Simulation summary

Formula, Symmetry, Case, Functional, Mean κ_lat at room temperature obtained by solving the phonon Boltzmann equation with r2SCAN force constants [W/m-K], "Lattice thermal conductivity along the least conductive direction at room temperature (BTE, r2SCAN) [W/m-K]", κ_L anisotropy (max/min) at room temperature from the r²SCAN phonon BTE, Mode-averaged phonon linewidth normalized by frequency at room temperature with the r2SCAN meta-GGA [%], Fraction of the phonon thermal conductivity carried by interband tunneling at room temperature (r2SCAN BTE) [%], measured
AlTaO4, C2/m, temperature: 300, Boltzmann equation in r²SCAN, 17.53, 14.54, 1.58, 1.4, 1.75, "thermal conductivity 3.9 W/(m K) (polycrystal, 94.5% dense, 298 K, laser flash with DSC heat capacity)"